DFT results

Q: What does DFT (PBEsol) give for Ba3Zr2PbO9 in P-3m1 (-2.25% biaxial strain in the (0001) plane)?
A: The volume is 15 Å³/atom.

Q: What does SevenNet-0 (machine-learned potential) give for Sn$_{3}$PtS$_{7}$Te in R3m?
A: The volume is 25 Å³/atom.

Task: estimate the DFT (r2SCAN) result for CuScO in P$\bar{3}$.
Answer: volume 13 Å³/atom

Q: What does DFT (PBEsol) give for PtNi7 in P-6m2 (+1% uniaxial strain along [11-20])?
A: The volume is 11 Å³/atom.

Task: estimate the DFT (r2SCAN) result for CaMg9Zn2 in I41/amd.
Answer: volume 23 Å³/atom

Q: What does PET-OMat-S+D3(BJ) (machine-learned potential) give for C$_{3}$H$_{6}$N$_{8}$ in P$\bar{1}$ (at a pressure of 1.5 GPa)?
A: The volume is 8 Å³/atom.
When C3H6N8 (P-1) at ambient pressure is measured, the volume is 8.57 Å³/atom (150 K, diffraction).

Q: What does DFT (PBEsol) give for Ta$_{2}$MoMn in Fm$\bar{3}$m?
A: The volume is 15 Å³/atom.

Task: estimate the DFT (r2SCAN) result for Ba4Pb3Ti4Nb4O24 in R-3m.
Answer: volume 13 Å³/atom

Task: estimate the DFT (r2SCAN) result for VMnIr$_{6}$ in P$\bar{6}$m2.
Answer: volume 14 Å³/atom

Q: What does optB86b-vdW give for TaNbTe$_{4}$ in R3m?
A: The volume is 26 Å³/atom.

Q: What does DFT (r2SCAN) give for Fe$_{2}$Be$_{3}$B in R$\bar{3}$m?
A: The volume is 8 Å³/atom.

Task: estimate the r2SCAN+U result for LaCu$_{2}$O$_{4}$ in I4$_{1}$/a.
Answer: volume 12 Å³/atom

Task: estimate the DFT (r2SCAN) result for tolovkite (IrSbS) in P2$_{1}$3.
Answer: volume 19 Å³/atom
Experiment gives IrSbS (Pca21) a volume of 18.23 Å³/atom (diffraction).

Task: estimate the DFT (r2SCAN) result for Mn$_{3}$Sn$_{2}$Ge in P6/mmm.
Answer: volume 18 Å³/atom

Q: What does rigid-ion Morse (force field) give for Mg$_{2}$TiGeO$_{6}$ in C2/m (superlattice, 1/1 stacking)?
A: The volume is 10 Å³/atom.

Q: What does DFT (r2SCAN) give for HfTi$_{2}$Ni$_{2}$Pd$_{2}$As$_{4}$ in Pm?
A: The volume is 16 Å³/atom.

Q: What does DFT (PBEsol) give for PrAgAl$_{3}$ in I4mm?
A: The volume is 20 Å³/atom.

Task: estimate the DFT (r2SCAN) result for LiC in Cmcm.
Answer: volume 8 Å³/atom
In experiments on LiC (Immm), the volume is 11.99 Å³/atom (diffraction).

Q: What does DFT (r2SCAN) give for BeP$_{2}$ in P2$_{1}$/c?
A: The volume is 16 Å³/atom.

Task: estimate the DFT (PBEsol) result for TaCuAg2Te4 in P-42m.
Answer: volume 29 Å³/atom

Q: What does DFT (r2SCAN) give for VSn$_{2}$ in I4/mcm?
A: The volume is 21 Å³/atom.
As measured, VSn2 (Fddd) has a volume of 20.24 Å³/atom (diffraction).

Q: What does r2SCAN+U+rVV10 give for CrI$_{2}$Cl in C2/m?
A: The volume is 31 Å³/atom.

Task: estimate the MACE-MPA-0 (machine-learned potential) result for BaFe$_{2}$C$_{2}$ in I4/mmm (-1.5% isotropic strain within the (001) plane).
Answer: volume 14 Å³/atom

Task: estimate the DFT (r2SCAN) result for Be$_{3}$Hg$_{5}$S$_{7}$Se in P3m1.
Answer: volume 22 Å³/atom

Q: What does r2SCAN+rVV10 give for Cs$_{6}$PbBr$_{8}$ in R$\bar{3}$?
A: The volume is 43 Å³/atom.

Q: What does DFT (r2SCAN) give for Sr$_{2}$HfO$_{4}$ in I4$_{1}$/acd?
A: The volume is 15 Å³/atom.

Task: estimate the r2SCAN+rVV10 result for C$_{17}$H$_{14}$O$_{5}$S in P$\bar{1}$.
Answer: volume 10 Å³/atom

Q: What does DFT (r2SCAN) give for BaNi$_{2}$Al$_{2}$ in P4/nmm?
A: The volume is 20 Å³/atom.

Q: What does DFT (r2SCAN) give for In$_{2}$Ga$_{2}$Al$_{3}$As$_{7}$ in R3m?
A: The volume is 24 Å³/atom.

Task: estimate the DFT (r2SCAN) result for Sr$_{2}$PdNpO$_{6}$ in C2/m.
Answer: volume 15 Å³/atom

Task: estimate the DFT (r2SCAN) result for La$_{3}$Ag$_{3}$Al$_{2}$ in Pmm2.
Answer: volume 25 Å³/atom

Task: estimate the r2SCAN+D3(BJ) result for ScSbSeTe2 in R3m.
Answer: volume 29 Å³/atom